Simulation summary

We ran r²SCAN+rVV10 on BaCuBr3 (space group P21/c) and found that its electron band mass is 0.43 m_0.
We ran r²SCAN+rVV10 shifted to the HSE06 gap on the lithium thallium protactinium selenide Li<sub>2</sub>Tl<sub>2</sub>PaSe<sub>4</sub> (space group #12) and found that its long-wavelength index of refraction is 2.53, its electronic dielectric constant is 6.40, its refractive index at a wavelength of 589 nm is 2.77, its Δn(λ → ∞) is 0.118, its double refraction for 589 nm light is 0.254 and its direct optical absorption onset E<sub>onset</sub> at 1 μm⁻¹ is 2.11 eV.
We ran r²SCAN on AgBS<sub>2</sub> (space group #161) and found that its Pugh's ratio B/G is 3.80, its longitudinal sound velocity is 3.50 km/s, its v<sub>t</sub> is 1.54 km/s, its Debye velocity is 1.74 km/s, its Debye temperature is 187 K and its κ<sub>ph</sub>,min is 0.48 W/mK.
We ran r²SCAN+rVV10 on the rubidium tantalum thallium arsenide Rb<sub>5</sub>TaTl<sub>2</sub>As<sub>4</sub> (space group #62) and found that its E_above_hull is 0.0 meV per atom, its cohesive energy is 3.03 eV per atom, its density ρ is 5.35 g cm⁻³ and its formation energy with SOC is -0.579 eV per atom.
When the cesium lithium copper selenide CsLiCu<sub>2</sub>Se<sub>3</sub> (space group #131) is calculated with r²SCAN, the bulk modulus K is 44 GPa.
When amorphous Ge42Si14Te27Se17 is calculated with r²SCAN+rVV10 (remark: a learned potential made the glass), the density ρ is 4.749 g cm⁻³, the elastic modulus is 33.915 GPa, the mean coordination number ⟨r⟩ is 3.117, the average distance between bonded atoms is 2.514 Å and the per-atom formation energy is -0.007 eV per atom.
We ran r²SCAN+rVV10 on YMg(110) [Pm-3m] on ZnSe(110) [F-43m] (remark: this method failed a lab check: work of separation) and found that its ideal work of separation (W<sub>sep</sub>) is 1.83 J/m^2.
When Li2CrZrS4 (space group P2/m) is calculated with r²SCAN, the net spin moment is 0.45 μ_B/atom.
We ran r²SCAN+U on Gd2VO5 (space group Pnma) and found that its largest local moment is 6.87 μB, its magnetisation μ<sub>0M</sub> is 0.00 T and its FM stabilisation energy against the most favourable competing order is -2 meV per magnetic atom.
We ran r²SCAN + SOC on p-type transport in Zn<sub>2</sub>Sn<sub>2</sub>Sb<sub>3</sub>P (space group #5) (remark: The undoped crystal's own electrons and holes change the coefficient by 10 μV/K or more up to 10¹⁹ per cm³ at 600 K and up to 10¹⁹ at 900 K, and the second set's often at heavier doping and lower temperature too. Those values, of which some even have their sign reversed, hang on the gap, and on giving electrons and holes the same relaxation time. r2SCAN usually makes a gap too narrow. HSE06 gives these bands a gap of 0.55 eV) and found that its (PF/τ)_max (300 K) is 4.9 ×10¹⁰ W/(m K² s), its (PF/τ)_max (600 K) is 19 ×10¹⁰ W/(m K² s) and its (PF/τ)_max (900 K) is 39 ×10¹⁰ W/(m K² s).
When AgPuS2 (space group P21/m) is calculated with r²SCAN shifted to the HSE06 gap, the refractive index n for 589 nm light polarised nearly normal to the b–c plane is 2.40, the principal index of refraction at λ = 589 nm with vibration direction 9° from c is 2.63 and the index of refraction for b-polarized light (589 nm) is 2.71.
When TiMnGe (space group P-62m) is calculated with r²SCAN, the magnetisation μ<sub>0M</sub> is 0.66 T and the degree of spin polarisation at the Fermi energy is 22 %.
When the cesium calcium lanthanum chloride CsCaLaCl<sub>6</sub> (space group #149) is calculated with GGA-PBEsol, the min. optical phonon freq. at Γ (imag. as negative) is 29.66 cm-1, the mean clamped-ion dielectric constant is 2.535, the zero-frequency electronic refractive index (directional average) is 1.592 and the optical anisotropy Δn (n<sub>e</sub> − n<sub>o</sub>) is -0.067.
When the bismuth gallium selenide BiGa<sub>2</sub>Se<sub>4</sub> (space group #126) is calculated with r²SCAN+rVV10, the Bi RMS displacement per axis at 298 K is 0.115 Å, the Ga RMS displacement per axis at 298 K is 0.111 Å and the Se RMS displacement per axis at 298 K is 0.111 Å.
We ran PBEsol+DMFT at 600 K with a fixed double counting on inverse perovskite Ti<sub>3</sub>InN and found that its DMFT magnetic-ion character of the band-edge states (lesser of the two edge values, 0 if there is no gap or a broad band defines it) is 0.00 %.
When the scandium manganese iron germanide Sc<sub>2</sub>MnFeGe<sub>2</sub> (space group #72) is calculated with r²SCAN, the stiffness matrix element C<sub>11</sub> is 224 GPa, the stiffness matrix element C<sub>12</sub> is 50.6 GPa, the stiffness matrix element C<sub>13</sub> is 12.9 GPa, the stiffness matrix element C<sub>22</sub> is 201 GPa, the stiffness matrix element C<sub>23</sub> is 43.3 GPa and the stiffness matrix element C<sub>33</sub> is 224 GPa.
We ran r²SCAN shifted to the HSE06 gap on AlSiCN (space group P3m1) and found that its direct optical absorption onset E<sub>onset</sub> at 1 μm⁻¹ is 5.69 eV, its computed absorption onset energy minus bandgap is 1.28 eV, its direct optical absorption onset E<sub>onset</sub> at 10 μm⁻¹ is 5.77 eV, its optical absorption coefficient for vertical transitions at a wavelength of 589 nm is 0.00 per μm and its ideal solar cell efficiency η (thickness L = 0.5 μm, direct absorption) is 0.0 %.
When Ba2CaIn2As4 (space group C2/m) is calculated with HSE06 + SOC, the σ/τ at zero doping and T = 600 K is 0.0052 ×10¹⁸ per Ω m s and the σ/τ at zero doping and T = 900 K is 0.11 ×10¹⁸ per Ω m s.
When GaAsSe (space group P3m1) is calculated with r²SCAN, the net spin moment is 0.00 μ_B/atom.
When Al on Sc's site next to Mg on Sc's site in cubic Sc2O3 (space group Ia-3) is calculated with HSE (remark: shallow levels aren't counted), the min. stable charge state is -1 e.
When a magnesium interstitial in sodalite-type Mg<sub>4</sub>P<sub>6</sub>N<sub>12</sub>S (optimal growth conditions for forming the defect) is calculated with r²SCAN with HSE06 band edges (remark: further charges may be stable), the defect formation energy ΔH<sub>D</sub>,q (q = +2, E<sub>F</sub> = E<sub>V</sub>) is -3.36 eV, the defect formation energy ΔH<sub>D</sub>,q (q = +1, E<sub>F</sub> = E<sub>V</sub>) is 1.24 eV and the defect formation energy ΔH<sub>D</sub>,q (q = 0, E<sub>F</sub> = E<sub>V</sub>) is 6.30 eV.
When B<sub>4</sub>CO<sub>4</sub> (space group #82) is calculated with HSE, the min. optical phonon freq. at Γ (imag. as negative) is 494.6 cm-1.
We ran r²SCAN + SOC on the chromium rhodium germanide Cr<sub>2</sub>Rh<sub>5</sub>Ge (space group #55) and found that its MAE/V is 0.13 MJ/m³, its dimensionless magnetic hardness (κ) is 0.89, its theoretical maximum energy product is 42 kJ/m³ and its magnetic polarization J (spin only) is 0.46 T.
We ran r²SCAN + SOC on p-type transport in barium silver gold selenide BaAgAuSe<sub>2</sub> (space group #67) (remark: The undoped crystal's own electrons and holes change the coefficient by 10 μV/K or more up to 10¹⁸ per cm³ at 900 K, and the second set's often at heavier doping and lower temperature too. Those values hang on the gap, and on giving electrons and holes the same relaxation time. r2SCAN usually makes a gap too narrow. HSE06 gives these bands a gap of 1.26 eV) and found that its S at carrier concentration 1e+18 cm⁻³ and T = 600 K is 490 μV/K, its S at carrier concentration 1e+19 cm⁻³ and T = 600 K is 295 μV/K, its S at carrier concentration 1e+20 cm⁻³ and T = 600 K is 125 μV/K and its S at carrier concentration 1e+21 cm⁻³ and T = 600 K is 47 μV/K.
We ran HSE on a vacant potassium site in K<sub>2</sub>Si<sub>2</sub>O<sub>5</sub> (space group #9) (Wyck. 4a, frac. coords. 0.16 0.22 0.6) (remark: further charges may be stable) and found that its acceptor ionization energy (0/−) is 0.79 eV and its (0/−) defect level below the bottom of the conduction band is 5.38 eV.
We ran HSE on Au<sub>2</sub>HgGeTe<sub>4</sub> (space group #121) (uniaxial strain ∥ [100]: -0.5%) and found that its cell volume per atom is 31.5 Å³/atom.
When SiF4 (space group C2/c) is calculated with r²SCAN+D3(BJ), the electron band mass is 0.63 m_0.
When SnSSe (space group Pm) is calculated with rev-vdW-DF2, the computed maximum gap around the Fermi energy is 0.635 eV and the computed HOMO-LUMO gap is 0.635 eV. When SnSSe (alloy, P-3m1) is measured, the band gap is 1.59 eV (nanostructure, diffuse reflectance).
We ran r²SCAN+rVV10 on the Pd-Bi compound PdBi<sub>2</sub> (space group #225) and found that its bulk modulus K is 87 GPa.
We ran r²SCAN on the titanium sulfide Ti<sub>3</sub>S (space group #82) and found that its R(450 nm) is 53 %, its R(550 nm) is 57 %, its R(633 nm) is 57 % and its R(650 nm) is 58 %.
We ran r²SCAN+rVV10 on the Ba-Sr-Pd compound BaSr<sub>3</sub>Pd (space group #65) and found that its density of states at the Fermi energy is 0.65 per eV per atom.
We ran r²SCAN on ordered AgIn<sub>0.5</sub>Al<sub>0.5</sub> (space group #25) and found that its per-atom electron population of the occupied Al(3p) states is 2.3 and its DOS-weighted average of E − E<sub>F</sub> over occupied Al 3p states is -3.89 eV.